{"formula": "ZnTe", "sg": "F-43m", "xc": "PBE+D3", "remark": "of the electrons alone, at long wavelengths", "refractive index": 2.98, "optical anisotropy Δn": 0.000, "measured": "refractive index = 2.99 (cubic, at 633 nm)"}
{"formula": "wurtzite zinc(II) oxide", "sg": "P6_3mc", "xc": "HSEsol", "remark": "of the electrons alone, at long wavelengths", "refractive index": 1.94, "optical anisotropy Δn": 0.0150, "measured": "refractive index = 2.029 (wurtzite, 300 K, one of two principal indices), size of the birefringence = 0.016 (zincite, at 589 nm, uniaxial positive)"}
{"formula": "orthorhombic BaSm2ZnO5", "sg": "Pnma", "xc": "GGA-PBE", "remark": "of the electrons alone, at long wavelengths", "refractive index": 2.16, "optical anisotropy Δn": 0.0337}
{"formula": "triclinic Li4Al4Ti2Nb4WO25", "sg": "P1", "xc": "r2SCAN, of the electrons alone, at long wavelengths", "refractive index": 2.121, "optical anisotropy Δn": 0.186}
{"formula": "cubic BAs", "sg": "F-43m", "xc": "RPBE", "remark": "of the electrons alone, at long wavelengths", "refractive index": 3.15, "optical anisotropy Δn": 0.000, "measured": "refractive index = 3.29 (at 657 nm, Fabry-Perot interference)"}